Simulation summary

rVV10 gives Ti4AsPS4 in P2/m, No. 10 a calculated bandgap energy of 0.0 eV.

r²SCAN with HSE06 band edges predicts that an Al self-interstitial in LuAG in Ia-3d, No. 230 (remark: further charges may be stable) has a 0–0 transition energy for hole capture starting from charge state +2 of 4.94 eV, a reorganisation energy λ for hole capture by a centre of charge +2 of 2.17 eV, an average vibrational quantum for hole capture by a center of charge +2 of 55 meV, a classical hole capture barrier from the configuration coordinate diagram (initial charge +2) of 0.89 eV, a peak emission energy E_em for hole capture at charge +2 (if radiative) of 2.77 eV and a photoluminescence linewidth at 300 K for recombination of a valence-band hole with the defect in charge state +2 of 0.92 eV.

r²SCAN with HSE06 band edges predicts that TiCu/CdZnTe2(110) (remark: this method failed its lab check) has an electron injection barrier of 0.50 eV and a hole injection barrier of 0.97 eV.

r2SCAN meta-GGA predicts that V2Mn3Si in Cmmm, No. 65 has a principal component of the electric field gradient at the vanadium site of -0.91 ×10²¹ V/m², a V-site field-gradient asymmetry parameter of 0.62, a V quadrupolar coupling magnitude of 1.14 MHz, a frequency of the uppermost V NQR line of 0.234 MHz, a principal component of the electric field gradient at the silicon site of 2.34 ×10²¹ V/m² and a Si-site field-gradient asymmetry parameter of 0.16.

r2SCAN meta-GGA predicts that NiPd3Zn2 in Cmmm, No. 65 has a highest spin moment in any atom-centred sphere of 0.76 μB.

r2SCAN meta-GGA predicts that LaPd5Ga7 in Imm2, No. 44 has a real part of the dielectric function at 633 nm of -6.2 and an imaginary dielectric function ε_2(633 nm) of 19.

MS-PBEl gives BaMgAl3 in I-4m2, No. 119 (+2% [100] uniaxial strain) a mean density of states in a window of roughly ±0.2 eV centred on E_F of 0.346 states/eV per atom, an E(ε) − E(0) of 2.134 meV/atom and an applied uniaxial stress (σ > 0 for tension) of 1.387 GPa.

SevenNet-l3i5 (machine-learned potential) predicts that a neutral Si self-interstitial in SnSi13 in I-4m2, No. 119 (28-atom cell, Sn-rich growth conditions) has an E_f of 2.3 eV.

r2SCAN meta-GGA predicts that Sc8P3S4 in C2/m, No. 12 has a R(450 nm) of 27 %, a R(550 nm) of 29 %, a R(633 nm) of 34 % and a R(650 nm) of 36 %.

HSE06 hybrid DFT gives AlGa2N2P in Imm2, No. 44 a calculated minimum direct band gap of 1.238 eV.

r2SCAN meta-GGA predicts that the (10-11) surface of Y2NiIr3 in R-3m (no spin) has an E_surf of 2.0 J m-2.

r2SCAN meta-GGA predicts that LuScNb2O8 in Cm, No. 8 has a lowest optical phonon frequency at Γ (imaginary shown as negative) of 66.42 cm⁻¹.

r2SCAN meta-GGA predicts that Mg2Rh5PtB2 in P4/mbm, No. 127 has an ε_2 at 0.5 eV excluding the intraband (Drude) term of 39, an ε_2 at 0.75 eV excluding the intraband (Drude) term of 32, an ε_2 at 1 eV excluding the intraband (Drude) term of 35, an ε_2 at 1.25 eV excluding the intraband (Drude) term of 38, an ε_2 at 1.5 eV excluding the intraband (Drude) term of 29 and an ε_2 at 2 eV excluding the intraband (Drude) term of 22.

r2SCAN meta-GGA gives Ba2CuPO in P21/m a √⟨u²⟩ per Cartesian component for Ba at 0 K of 0.040 angstrom, a √⟨u²⟩ per Cartesian component for Cu at 0 K of 0.047 angstrom, a √⟨u²⟩ per Cartesian component for P at 0 K of 0.054 angstrom and a √⟨u²⟩ per Cartesian component for O at 0 K of 0.069 angstrom.

r²SCAN+U predicts that CuAl2O4 in I41/amd has a formation energy per atom of -2.6 eV atom⁻¹. Measurements on CuAl2O4 (Fd-3m) find a formation enthalpy of -1824 kJ/mol (powder, DSC of the reaction with CO).

PET-OMat-S (machine-learned potential) gives MgZn3S2Te2 in C2 a volume of 25 Å³ per atom.

r²SCAN+rVV10 with HSE06 band edges predicts that a vanadium-on-Sn substitution in Mg4SnSe6 in Cc, No. 9 has a trap level E_t − E_v (+1/0) of 1.23 eV, a trap depth E_c − E_t (+1/0) of 1.45 eV, a trap level E_t − E_v (0/-1) of 1.85 eV and a trap depth E_c − E_t (0/-1) of 0.83 eV.

r²SCAN+rVV10 gives Ag2ThI8 in C2/m, No. 12 an electron affinity (EA) of a single layer of 4.60 eV, a single-layer thickness (outermost atoms, center to center) of 4.55 angstrom, a stacking period per layer in the parent crystal of 5.85 angstrom and a distance of closest approach between atoms of different layers of 4.13 angstrom.

r2SCAN meta-GGA gives Tl2Mg(SeO3)2 in R-3m, No. 166 a r2SCAN gap without SOC of 3.52 eV.

r2SCAN meta-GGA gives R-phase bismuth ferrite (-2% isotropic strain within the (11-20) plane) a magnetic moment per atom of 0.0 μ_B/atom. Measurements on BiFeO3 (perovskite) find a saturation moment per atom of 0.01 μB (in a saturating field, 5 K, weak ferromagnetism of canted antiferromagnet, epitaxial film, SQUID magnetometry).

r2SCAN meta-GGA predicts that Ti2Rh6B in Fm-3m has a maximum phonon frequency of 676 cm⁻¹, an average phonon frequency ⟨ω⟩ of 229 cm⁻¹, a first-moment Debye temperature of 440 K, a widest phononic band gap of 356 cm⁻¹, a phonon zero-point energy E_ZP of 42.6 meV/atom and a c_V(298 K) of 0.274 kJ/(kg K).

r²SCAN+rVV10 gives C10H22N4O8 in P1, No. 1 a hull distance of 110 meV/atom, a cohesive energy of the solid of 4.44 eV atom⁻¹ and a density of 1.54 g/cm³.

r2SCAN meta-GGA gives ZrRhGa5 in P4/mmm, No. 123 a ħω_p of 5.68 eV, a root mean square (RMS) electron velocity on the Fermi surface of 8.35 ×10⁵ m/s, a ρλ of 13.2 ×10⁻¹⁶ Ω m², a plasma frequency along the direction where it is lowest of 4.01 eV, a maximum plasma energy ħω_p of 6.35 eV and a ρλ along the most favorable axis of 10.7 ×10⁻¹⁶ Ω m².

r²SCAN+rVV10 gives Fr2NbCl6 in Fm-3m, No. 225 a hull distance of 0.0 meV/atom, a density of 4.47 g/cm³ and an energy of formation including the spin-orbit interaction of -2.025 eV atom⁻¹.

HSE06 hybrid DFT gives Ag2GeS3 in Cmc21 a hole Fermi surface complexity factor (HSE06) of 1.9, a smallest eigenvalue of the HSE06 hole effective mass tensor of 0.66 m_0, a largest eigenvalue of the HSE06 hole effective mass tensor of 3.24 m_0, a smallest HSE06 direct gap between the top two valence bands near the band edge of 0.06 eV, an assured HSE06 complexity factor for holes of 1.9 and an assured hole DOS mass m_dh calculated with the HSE06 hybrid functional of 1.78 m_0.

r2SCAN meta-GGA predicts that MgTiRh2 in Fm-3m has a calculated bandgap energy of 0.0 eV.

r²SCAN + spin-orbit coupling gives free holes in alpha-bismuth(III) selenide (remark: The undoped crystal's own electrons and holes change the coefficient by 10 μV/K or more up to 10¹⁸ per cm³ at 300 K, up to 10¹⁹ at 600 K and up to 10²⁰ at 900 K, and the second set's often at heavier doping and lower temperature too. Those values, of which some even have their sign reversed, hang on the gap, and on giving electrons and holes the same relaxation time. r2SCAN usually makes a gap too narrow. HSE06 gives these bands a gap of 0.09 eV) a S (600 K, doping 1e+19 cm⁻³) of 161 μV/K, a S (600 K, doping 1e+20 cm⁻³) of 232 μV/K and a S (600 K, doping 1e+21 cm⁻³) of 98 μV/K.

rVV10 gives HfVSnS6 in R3, No. 146 a formation energy per atom of -1.0 eV atom⁻¹.

r2SCAN meta-GGA gives NbW2Pt2Si6 in Cm, No. 8 a Debye temperature from elastic constants of 358.1 K.

r2SCAN meta-GGA gives C14 LuMg2 in P6_3/mmc, No. 194 an energy below which phonons contribute half of the electrical resistivity at 77 K of 8.5 meV.

optB88-vdW gives a neutral missing Ba atom (5-fold site) in Ba2OFAt in C2/m, No. 12 (supercell of 30 atoms) a total spin magnetic moment of the cell of 1.987 μB and a maximum local spin moment of 0.444 μB.

r2SCAN meta-GGA gives barium oxide in P6_3/mmc, No. 194 (remark: without LO-TO splitting) a highest optical phonon frequency at Γ of 252 cm⁻¹. In the lab, BaO (Fm-3m) shows a highest zone-centre phonon of 146 cm⁻¹ (infrared TO mode).